First-principles data

Formula  Symmetry  experimental value  Method  Result
AgNiTiS3  P21/m  -  r2SCAN with spin–orbit coupling  magnetocrystalline anisotropy energy per unit volume 0.19 MJ/m³; spin magnetisation 0.09 T
1T-lithium titanium disulfide  -  -  r2SCAN with spin–orbit coupling  magnetocrystalline anisotropy energy per unit volume -0.037 MJ/m³; magnetocrystalline energy -0.015 meV per magnetic atom; spin magnetisation 0.16 T
Na₂Mn(AsO₄)(CO₃)  P2₁/m  -  r2SCAN with spin–orbit coupling  magnetocrystalline anisotropy energy per unit volume 0.43 MJ/m³; magnetocrystalline energy 0.43 meV per magnetic atom; magnetic anisotropy field HK 3.7 T; κ (magnetic hardness) 2.52; theoretical (BH)_max 17 kJ/m³; spin magnetisation 0.29 T
Rh₅Pd₂Pt₅  C2/m  -  r2SCAN with spin–orbit coupling  magnetocrystalline anisotropy energy per unit volume 3.35 MJ/m³; magnetocrystalline energy 0.74 meV per magnetic atom; magnetic anisotropy field HK 19 T; κ (magnetic hardness) 4.54; theoretical (BH)_max 41 kJ/m³; spin magnetisation 0.45 T
Co4NiIn5  P4/mmm  -  r2SCAN with spin–orbit coupling  magnetocrystalline anisotropy energy per unit volume 0.12 MJ/m³; magnetocrystalline energy 0.029 meV per magnetic atom
Mn₂Sn₃O₈  C2/m  -  r2SCAN with spin–orbit coupling  magnetocrystalline anisotropy energy per unit volume 0.089 MJ/m³; magnetocrystalline energy 0.047 meV per magnetic atom
Mn₂VGa  P4/mmm  Mn2VGa (Fm-3m): net moment 0.47 μB/atom (at 5 K, on a polycrystal)  r2SCAN with spin–orbit coupling  magnetocrystalline anisotropy energy per unit volume 0.59 MJ/m³; magnetocrystalline energy 0.069 meV per magnetic atom; magnetic anisotropy field HK 1.6 T; κ (magnetic hardness) 0.94; theoretical (BH)_max 168 kJ/m³; spin magnetisation 0.92 T
Hf₆MnP₂  P-62m  -  r2SCAN with spin–orbit coupling  magnetocrystalline anisotropy energy per unit volume 1.50 MJ/m³; magnetocrystalline energy 1.5 meV per magnetic atom
Cs2CdMnCl6  Fm-3m  -  r2SCAN with spin–orbit coupling  magnetocrystalline anisotropy energy per unit volume -0.011 MJ/m³; magnetocrystalline energy -0.020 meV per magnetic atom
Mn₂Pd₉Ag  P4/mmm  -  r2SCAN with spin–orbit coupling  magnetocrystalline anisotropy energy per unit volume -0.38 MJ/m³; magnetocrystalline energy -0.22 meV per magnetic atom
LaMnNi2  R-3m  -  r2SCAN with spin–orbit coupling  magnetocrystalline anisotropy energy per unit volume 0.88 MJ/m³; magnetocrystalline energy 0.41 meV per magnetic atom
KMnAlO4  P2/m  -  r2SCAN with spin–orbit coupling  magnetocrystalline anisotropy energy per unit volume 0.17 MJ/m³; magnetocrystalline energy 0.093 meV per magnetic atom
Ca2FePt2  Immm  -  r2SCAN with spin–orbit coupling  magnetocrystalline anisotropy energy per unit volume 7.76 MJ/m³; magnetocrystalline energy 5.0 meV per magnetic atom
FePtAl  Cmcm  -  r2SCAN with spin–orbit coupling  magnetocrystalline anisotropy energy per unit volume 3.25 MJ/m³; magnetocrystalline energy 0.83 meV per magnetic atom; magnetic anisotropy field HK 10 T; κ (magnetic hardness) 2.48; theoretical (BH)_max 132 kJ/m³; spin magnetisation 0.81 T
NaRhTeO6  P-31c  -  r2SCAN with spin–orbit coupling  magnetocrystalline anisotropy energy per unit volume -3.98 MJ/m³; magnetocrystalline energy -2.9 meV per magnetic atom; spin magnetisation 0.20 T
CoNi₁₄Rh  Amm2  -  r2SCAN with spin–orbit coupling  magnetocrystalline anisotropy energy per unit volume 0.32 MJ/m³; magnetocrystalline energy 0.023 meV per magnetic atom; magnetic anisotropy field HK 0.90 T; κ (magnetic hardness) 0.71; theoretical (BH)_max 159 kJ/m³; spin magnetisation 0.90 T
CoNi₄Cu₅  C2/m  -  r2SCAN with spin–orbit coupling  magnetocrystalline anisotropy energy per unit volume 0.14 MJ/m³; magnetocrystalline energy 0.099 meV per magnetic atom; magnetic anisotropy field HK 0.90 T; κ (magnetic hardness) 1.06; theoretical (BH)_max 32 kJ/m³; spin magnetisation 0.40 T
YGaIrO₆  P-31c  -  r2SCAN with spin–orbit coupling  magnetocrystalline anisotropy energy per unit volume 8.22 MJ/m³; magnetocrystalline energy 5.6 meV per magnetic atom
NiIrAu  P4/nmm  -  r2SCAN with spin–orbit coupling  magnetocrystalline anisotropy energy per unit volume 1.98 MJ/m³; magnetocrystalline energy 0.52 meV per magnetic atom
Zr₈VSn₂  Immm  -  r2SCAN with spin–orbit coupling  magnetocrystalline anisotropy energy per unit volume 0.12 MJ/m³; magnetocrystalline energy 0.18 meV per magnetic atom
Ni2PtAl  I-4m2  -  r2SCAN with spin–orbit coupling  magnetocrystalline anisotropy energy per unit volume 1.90 MJ/m³; magnetocrystalline energy 0.29 meV per magnetic atom; magnetic anisotropy field HK 21 T; κ (magnetic hardness) 6.94; theoretical (BH)_max 10 kJ/m³; spin magnetisation 0.22 T
VCr₃Ir₄  I4/mmm  -  r2SCAN with spin–orbit coupling  magnetocrystalline anisotropy energy per unit volume -7.73 MJ/m³; magnetocrystalline energy -1.8 meV per magnetic atom
CoPt₂Zn  Pmmm  -  r2SCAN with spin–orbit coupling  magnetocrystalline anisotropy energy per unit volume 3.10 MJ/m³; magnetocrystalline energy 1.1 meV per magnetic atom; magnetic anisotropy field HK 15 T; κ (magnetic hardness) 3.76; theoretical (BH)_max 55 kJ/m³; spin magnetisation 0.52 T